Computed values

FeS (P63/mmc) by HSE06 hybrid DFT (remark: doubtful: a missing or small moment may come from starting with too little spin, or none) → V/N 13.1 Å³ per atom [experimental value: FeS (P-62c): volume = 15.11 Å³/atom (diffraction)]
Cs₂SeS (P2₁/c) by r²SCAN+rVV10 → V/N 39.4 Å³ per atom
La14ZnIn (P4/mmm) by r2SCAN meta-GGA → V/N 34.6 Å³ per atom
Ag5(BF4)F4 (I-4) by r2SCAN meta-GGA → V/N 14.7 Å³ per atom
Mg₃TeSe₂ (Immm), ε_biax = -2% in the (010) plane by HSE06 hybrid DFT → V/N 21.6 Å³ per atom
Zr₃CoZn (I4mm) by r2SCAN meta-GGA → V/N 18.7 Å³ per atom
GaV₂O₆ (Cm) by r²SCAN+U → V/N 10.7 Å³ per atom
Li2CoGaF8 (Cmmm) by r²SCAN+U → V/N 10.4 Å³ per atom